When Fm-3m Al(100) on R-3m Ca2AsI(10-14) is calculated with r²SCAN+rVV10, the d<sub>min</sub> (film–substrate) is 2.77 Å and the interface dipole is 1.40 eV.
When NaV<sub>2</sub>S<sub>2</sub>O (space group P4/mmm, #123) is calculated with r2SCAN, the net magnetization is 0.00 μB/atom.
We ran TM on AuAs<sub>3</sub>O<sub>6</sub> (space group P2/m, #10) and found that its calculated energy band gap is 0.38 eV.
We ran r2SCAN on elpasolite Cs<sub>2</sub>KAlF<sub>6</sub> and found that its average volume of cesium atoms by Bader partitioning is 32.5 Å3, its average volume of potassium atoms by Bader partitioning is 18.1 Å3, its average volume of aluminum atoms by Bader partitioning is 3.1 Å3 and its average volume of fluorine atoms by Bader partitioning is 14.7 Å3.
We ran HSE06 + SOC on electrons as charge carriers in ordered AuSe<sub>0.5</sub>S<sub>0.5</sub> (space group Cm, #8) and found that its Seebeck coefficient (1e+18 cm⁻³ doping, 900 K) is -205 μV K⁻¹, its Seebeck coefficient (1e+19 cm⁻³ doping, 900 K) is -347 μV K⁻¹, its Seebeck coefficient (1e+20 cm⁻³ doping, 900 K) is -202 μV K⁻¹ and its Seebeck coefficient (1e+21 cm⁻³ doping, 900 K) is -65 μV K⁻¹.
When a Bi atom occupying a Sr lattice site (Bi<sub>Sr</sub>) (5-fold site) in Sr<sub>3</sub>Sn<sub>2</sub>O<sub>7</sub> (space group Cmcm, #63) (1 of 6 replaced) is calculated with r2SCAN, the calculated widest band gap in the vicinity of the Fermi level is 2.748 eV and the calculated highest occupied to lowest unoccupied eigenvalue gap is 0.000 eV.
We ran HSE06+D3 on C8H4N2 (space group P21/c) (at 0.5 GPa) and found that its atomic volume is 10.9 Å³/atom. In experiments on C8H4N2 (P21/c) at ambient pressure, the volume is 11.77 Å³/atom (293 K, diffraction).
We ran r²SCAN+rVV10 on RbLaS2 (space group R-3m) and found that its atomic volume is 30.4 Å³/atom. Measurements on RbLaS2 (R-3m) find a volume of 30.54 Å³/atom (293 K, diffraction).
We ran OFR2 on CrIr<sub>2</sub>Rh (space group I4/mmm, #139) (remark: doubtful: it includes the strain energy of another functional's geometry) and found that its E<sub>f</sub> is -0.14 eV per atom.
We ran HSE06 on Zn4GeS6 (space group Cc) and found that its calculated smallest direct gap is 2.54 eV, its calculated E<sub>g</sub>^SOC is 2.53 eV, its theoretical density is 3.86 g/cm^3 and its energy relative to competing phases is 97 meV/atom.
We ran HSE06 on the 3d5/2 core orbital of germanium in Bi<sub>2</sub>GeTe<sub>4</sub> (space group R-3m, #166) and found that its VBM-referenced binding energy (BE) is 29.14 eV.
When K<sub>2</sub>LiMnP<sub>2</sub> (space group Ibam, #72) is calculated with r2SCAN, the net magnetization is 0.67 μB/atom.
We ran vdW-DF2 on Nb3Br8 (space group R-3m) and found that its E<sub>f</sub> is -0.97 eV per atom.
We ran r²SCAN shifted to the HSE06 gap on MgZrSe<sub>2</sub> (space group P6<sub>3</sub>/mmc, #194) and found that its static refractive index n(0) is 3.62, its electronic contribution to the dielectric constant is 13.1, its real refractive index (589 nm) is 3.23, its long-wavelength birefringence is 0.819, its birefringence at a wavelength of 589 nm is 0.365 and its direct optical absorption onset E<sub>onset</sub> at 1 μm⁻¹ is 1.36 eV.
When PdAu6Sn (space group P-6m2) is calculated with r2SCAN, the shear modulus is 19.7 GPa, the Young modulus is 56.5 GPa, the Poisson's ratio is 0.43, the theoretical density is 16.4 g/cm^3, the bulk modulus is 138 GPa and the universal elastic anisotropy index is 0.28.
We ran optB88-vdW on In2SeS (space group P2/m) and found that its hole effective mass (harmonic mean over directions) is 0.167 m₀.